{"compound": "WNa₆P₄", "space_group": "P6₃mc, hexagonal", "system": "T/K = 300", "method": "r2SCAN", "frequency at 50% cumulative lattice thermal conductivity for 100 nm grains [1/cm]": 49, "frequency at 90% cumulative lattice thermal conductivity for 100 nm grains [1/cm]": 135}
{"compound": "ZrIn2", "space_group": "I41/amd", "method": "the RPA on formation and cohesion (on r²SCAN's orbitals)", "remark": "from hcp Zr and fcc In", "formation energy in the random phase approximation [eV per atom]": -0.37, "measured": "formation enthalpy -114.6 kJ/mol (298 K, drop solution calorimetry in liquid aluminium)"}
{"compound": "Tl4ThTe4", "space_group": "C2/m", "method": "HSE06", "computed bandgap [eV]": 1.6}
{"compound": "PaPb₂Tl₃S₆", "space_group": "C2/m, monoclinic", "method": "r²SCAN+rVV10", "me* at 8° from [101] [m_0]": 12, "me* at 5° from [101̄] [m_0]": 40, "electron effective mass me* along the b direction [m_0]": 41}
{"compound": "In₂CuLa", "space_group": "I4/mmm, tetragonal", "method": "r2SCAN", "width of the hyperbolic region [eV]": 0.00, "avg. Im ε_inter for λ from 800 to 2500 nm": 48}
{"compound": "Zn₂SeO₃F₂", "space_group": "Pnma, orthorhombic", "method": "r2SCAN", "remark": "without LO-TO splitting", "highest optical phonon frequency at Γ [1/cm]": 848}
{"compound": "MnTlK₂Cl₈", "space_group": "P1̄, triclinic", "method": "r²SCAN+U+rVV10", "dNN(Mn–Cl) [angstrom]": 2.27, "dNN(Tl–Cl) [angstrom]": 2.45, "dNN(K–Cl) [angstrom]": 3.07}
{"compound": "Na2CeYF8", "space_group": "I-4m2", "method": "r²SCAN+U", "enthalpy of formation [eV per atom]": -4.0}
{"compound": "Hf₂PbNa₂Te₆", "space_group": "C2/m, monoclinic", "method": "r²SCAN+rVV10", "V/N [Å³ per atom]": 32}
{"compound": "pyrope (Al₂Mg₃Si₃O₁₂)", "system": "O monovacancy (VO)", "method": "DD-RSH-CAM", "remark": "further charges may be stable", "charge-state transition level (0/2+) referenced to the VBM [eV]": 5.59, "charge-state transition level (0/2+) under the CBM [eV]": 3.66}
{"compound": "orthorhombic PtSi(101)/hexagonal PrBr₃(101̄0) contact", "method": "r²SCAN+rVV10 with HSE06 band edges", "remark": "this method failed a lab check: a barrier's change between two metals on one substrate; 4f levels left out", "barrier height ΦBn [eV]": 1.21, "barrier height ΦBp [eV]": 3.10}
{"compound": "Pt₄Sr₂Si₃Sb", "space_group": "P4̄m2, tetragonal", "system": "121Sb Mössbauer effect", "method": "r2SCAN", "chemical isomer shift of antimony with respect to InSb [mm/s]": 0.93, "e²qQ for Sb [mm/s]": 8.12, "Vzz(Sb) [×10²¹ V/m²]": -18.5, "asymmetry parameter η of the Sb EFG tensor": 0.00}
{"compound": "NbBiBaO₆", "space_group": "P3̄1c, trigonal", "method": "r2SCAN", "enthalpy of formation [eV per atom]": -2.3}
{"compound": "Cr23C6-type Fe23B6", "space_group": "Fm-3m", "method": "r2SCAN", "Fe 3d partial density of states at the Fermi level per eV per Fe atom": 0.52, "B 2p partial density of states at the Fermi level per eV per B atom": 0.21}
{"compound": "AlGaCu₂Ni₂Ti₂", "space_group": "P4̄m2, tetragonal", "method": "r2SCAN", "Cu NQCC (absolute value) [MHz]": 1.18, "highest ν_NQR(Cu) [MHz]": 0.676, "Vzz(Ga) [×10²¹ V/m²]": 0.25, "asymmetry parameter η of the Ga EFG tensor": 0.00, "Ga NQCC (absolute value) [MHz]": 1.02, "highest ν_NQR(Ga) [MHz]": 0.509}
{"compound": "Au₂PdY", "space_group": "Pmmn, orthorhombic", "system": "(100) surface plane, terminated by Au2PdY over Au2PdY", "method": "r2SCAN", "vertical relaxation of surface yttrium (negative towards the centre of the slab) [angstrom]": -0.04, "vertical relaxation of surface palladium (negative towards the centre of the slab) [angstrom]": -0.14, "vertical relaxation of surface gold (negative towards the centre of the slab) [angstrom]": 0.02}
{"compound": "AgTh₂", "space_group": "I4/mcm, tetragonal", "system": "(211) surface plane, terminated by Ag over Th", "method": "r2SCAN", "scalar surface stress ½ Tr f (positive if tensile) [N/m]": 1.1}
{"compound": "GaPd₂Ca", "space_group": "P6₃/mmc, hexagonal", "method": "r2SCAN", "Vzz(Ca) [×10²¹ V/m²]": -2.65, "asymmetry parameter η of the Ca EFG tensor": 0.00, "Ca NQCC (absolute value) [MHz]": 2.61, "highest ν_NQR(Ca) [MHz]": 0.559, "Vzz(Pd) [×10²¹ V/m²]": 3.43, "asymmetry parameter η of the Pd EFG tensor": 0.00}
{"compound": "Nd(IO3)3", "space_group": "P21/c", "system": "Zr on Nd's site", "method": "r²SCAN with HSE06 band edges", "ZPL for capture of a valence-band hole (initial charge state -1) [eV]": 2.82, "lattice relaxation energy for hole capture by the -1 charge state [eV]": 1.37, "average phonon energy ⟨ħω⟩ for hole trapping at a defect of charge -1 [meV]": 39, "classical energy barrier for hole capture by multiphonon emission at charge -1 [eV]": 0.39, "free-to-bound emission peak (radiative hole capture, initial q = -1) [eV]": 1.45, "emission FWHM at room temperature for hole capture in charge state -1 [eV]": 0.68}
{"compound": "Pr2Ni2Cd", "space_group": "P4/mbm", "system": "(201) surface, ending in Ni over Pr", "method": "r2SCAN", "vertical relaxation of surface nickel (negative towards the centre of the slab) [angstrom]": -0.36}
{"compound": "Ta5Nb", "space_group": "Cmmm", "method": "r2SCAN", "average net Bader charge per Ta atom [e]": -0.02, "average net Bader charge per Nb atom [e]": 0.12}
{"compound": "Ba5Zn", "space_group": "P4/mmm", "method": "r2SCAN", "dNN(Ba–Zn) [angstrom]": 3.55, "Ba–Ba nearest-neighbor distance [angstrom]": 3.79}
{"compound": "C₁₄H₃₀O₂₂S₂Zn", "space_group": "P1̄, triclinic", "method": "r²SCAN+rVV10 shifted to the HSE06 gap", "lowest photon energy with direct absorption coefficient α_dir ≥ 1 μm⁻¹ [eV]": 4.32, "computed absorption onset relative to the band gap [eV]": 0.45, "lowest photon energy with direct absorption coefficient α_dir ≥ 10 μm⁻¹ [eV]": 4.36, "α_dir(589 nm) [per μm]": 0.00, "ideal PCE at 0.5 μm absorber thickness (direct transitions only) [%]": 0.0}
{"compound": "cubic GaP(100) deposited on monoclinic Gd₃BiO₃(100)", "method": "r²SCAN+rVV10 with HSE06 band edges", "remark": "4f levels left out", "valence band offset of GaP with respect to Gd₃BiO₃ [eV]": -1.77, "conduction band offset of GaP with respect to Gd₃BiO₃ [eV]": -0.18}